Computed values

Rb4SnO4 in P21/c, (100) surface; r2SCAN meta-GGA; surface ionisation energy 3.05 eV
monoclinic titanium oxide (TiO2) in C2/m, No. 12, (001) surface; r2SCAN meta-GGA; surface ionisation energy 6.91 eV; vs measured: TiO2 (P42/mnm): surface ionisation energy = 7.36 eV (single crystal, (001) face, photoelectron spectroscopy)